First-principles data

r2SCAN meta-GGA gives SrCaGa2N2 (P4mm) a highest phonon frequency ω<sub>max</sub> of 720 1/cm, a mean phonon frequency of 241 1/cm, a Debye characteristic temperature from the first moment of the phonon spectrum of 462 K, a largest phonon band gap of 173 1/cm, a zero-point energy of 44.8 meV/atom and an isochoric specific heat capacity (298 K) of 0.441 kJ/(kg K).

r2SCAN+rVV10 gives MgMnSe<sub>2</sub> (R3m, #160) a highest phonon frequency ω<sub>max</sub> of 327 1/cm, a highest Γ-point LO phonon wavenumber of 325 1/cm, a mean phonon frequency of 173 1/cm, a Debye characteristic temperature from the first moment of the phonon spectrum of 331 K, a largest phonon band gap of 32 1/cm and a zero-point energy of 32.1 meV/atom.

r2SCAN+U predicts that CsCoF<sub>3</sub> (C2/m, #12) (remark: may be too low, without LO-TO splitting) has a highest phonon frequency ω<sub>max</sub> of 477 1/cm.

r2SCAN meta-GGA gives SrLaIrO<sub>6</sub> (P-31c, #163) (remark: has imaginary modes; may be too low, without LO-TO splitting) a highest phonon frequency ω<sub>max</sub> of 729 1/cm.

r2SCAN meta-GGA predicts that CoU<sub>2</sub>S<sub>5</sub> (C2/c, #15) (remark: may be too low, without LO-TO splitting) has a highest phonon frequency ω<sub>max</sub> of 336 1/cm.

r2SCAN meta-GGA predicts that SrRu<sub>2</sub>O<sub>6</sub> (P-31m, #162) has a highest phonon frequency ω<sub>max</sub> of 661 1/cm, a mean phonon frequency of 359 1/cm, a Debye characteristic temperature from the first moment of the phonon spectrum of 689 K, a largest phonon band gap of 91 1/cm, a zero-point energy of 66.8 meV/atom and an isochoric specific heat capacity (298 K) of 0.442 kJ/(kg K).

r2SCAN meta-GGA gives B20 RuGe (P2<sub>1</sub>3, #198) (remark: may be too low, without LO-TO splitting) a highest phonon frequency ω<sub>max</sub> of 314 1/cm.

r2SCAN meta-GGA predicts that Mg<sub>3</sub>IrO<sub>6</sub> (R-3, #148) has a highest phonon frequency ω<sub>max</sub> of 781 1/cm, a mean phonon frequency of 382 1/cm, a Debye characteristic temperature from the first moment of the phonon spectrum of 732 K, a largest phonon band gap of 98 1/cm, a zero-point energy of 71.0 meV/atom and an isochoric specific heat capacity (298 K) of 0.516 kJ/(kg K).

r2SCAN meta-GGA gives K4Hf5O12 (P-3m1) (remark: has imaginary modes) a highest phonon frequency ω<sub>max</sub> of 898 1/cm.

r2SCAN meta-GGA predicts that Ag<sub>3</sub>MnSc<sub>3</sub>S<sub>8</sub> (R-3m, #166) (remark: has imaginary modes; may be too low, without LO-TO splitting) has a highest phonon frequency ω<sub>max</sub> of 356 1/cm.

r2SCAN+U gives barium manganese tantalate (P-3m1, #164) a highest phonon frequency ω<sub>max</sub> of 825 1/cm, a highest Γ-point LO phonon wavenumber of 816 1/cm, a mean phonon frequency of 293 1/cm, a Debye characteristic temperature from the first moment of the phonon spectrum of 561 K, a largest phonon band gap of 50 1/cm and a zero-point energy of 54.4 meV/atom.

r2SCAN meta-GGA gives strontium nitride fluoride (R-3m, #166) a highest phonon frequency ω<sub>max</sub> of 482 1/cm, a highest Γ-point LO phonon wavenumber of 481 1/cm, a mean phonon frequency of 196 1/cm, a Debye characteristic temperature from the first moment of the phonon spectrum of 375 K, a largest phonon band gap of 0 1/cm and a zero-point energy of 36.4 meV/atom.

r2SCAN meta-GGA predicts that BaNdCuO2(BO3) (P4bm) has a highest phonon frequency ω<sub>max</sub> of 1324 1/cm, a highest Γ-point LO phonon wavenumber of 1318 1/cm, a mean phonon frequency of 382 1/cm, a Debye characteristic temperature from the first moment of the phonon spectrum of 732 K, a largest phonon band gap of 282 1/cm and a zero-point energy of 71.0 meV/atom.

r2SCAN+rVV10 predicts that antifluorite dirubidium oxide has a highest phonon frequency ω<sub>max</sub> of 314 1/cm, a highest Γ-point LO phonon wavenumber of 314 1/cm, a mean phonon frequency of 130 1/cm, a Debye characteristic temperature from the first moment of the phonon spectrum of 249 K, a largest phonon band gap of 23 1/cm and a zero-point energy of 24.1 meV/atom.

Measurements on SrNiSi3 (I4mm) find a Debye temperature of 458 K (polycrystal, calorimetric, low-temperature heat capacity). r2SCAN meta-GGA predicts that SrNiSi<sub>3</sub> (I4mm, #107) has a highest phonon frequency ω<sub>max</sub> of 352 1/cm, a mean phonon frequency of 220 1/cm, a Debye characteristic temperature from the first moment of the phonon spectrum of 422 K, a largest phonon band gap of 10 1/cm, a zero-point energy of 40.9 meV/atom and an isochoric specific heat capacity (298 K) of 0.488 kJ/(kg K).

r2SCAN+U gives LaCoTeO<sub>6</sub> (P312, #149) a highest phonon frequency ω<sub>max</sub> of 732 1/cm, a highest Γ-point LO phonon wavenumber of 731 1/cm, a mean phonon frequency of 393 1/cm, a Debye characteristic temperature from the first moment of the phonon spectrum of 755 K, a largest phonon band gap of 96 1/cm and a zero-point energy of 73.2 meV/atom.